First-principles data

Crystal	Symmetry	Theory	Result	observed
Pt2Ni2Zr2HfAs4	Pm, No. 6	DFT-r2SCAN	mean atoms-in-molecules (AIM) charge on Hf 1.82 e; mean atoms-in-molecules (AIM) charge on Zr 1.65 e; mean atoms-in-molecules (AIM) charge on Ni -0.20 e; mean atoms-in-molecules (AIM) charge on Pt -0.91 e; mean atoms-in-molecules (AIM) charge on As -0.73 e	-
Fe2Ni	C2/m	MEAM (force field)	atomic volume 11.7 Å³/atom	-
SrLa2Bi9	P4/mmm	r2SCAN+rVV10	400–700 nm absorption cross section per volume of a sphere in water in the small-particle limit 14 μm²/μm³; 700–1350 nm absorption cross section per volume of a sphere in water in the small-particle limit 3.4 μm²/μm³	-
In5Nb2	P4/mbm, No. 127	DFT-r2SCAN	shear modulus 61.9 GPa; elastic modulus 154 GPa; Poisson ratio 0.24; ρ_calc 8.33 g/cm³; bulk modulus B 99.3 GPa; universal anisotropy index A^U 0.13	-
HfNp3Na3S8	R-3m, No. 166	DFT-r2SCAN	net magnetization 0.80 Bohr magnetons per atom	-
half-Heusler RuNbSb	F-43m, No. 216	DFT-r2SCAN	electron Fröhlich parameter α_e 0.227; electron polaron binding energy E_p 8.3 meV; electron polaron effective mass 0.32 m_e; dimensionless Fröhlich hole–phonon coupling constant 0.334; hole-polaron binding energy E_b 12 meV; hole effective mass including the polaron correction 0.74 m_e	-
La3MnFeS7	P63	DFT-HSE06	calculated direct gap E_g^dir 2.33 eV	-
PbS	P21/m	optB86b-vdW	atomic volume 29.1 Å³/atom	PbS (Fm-3m): volume 25.91 Å³/atom (150 K, diffraction)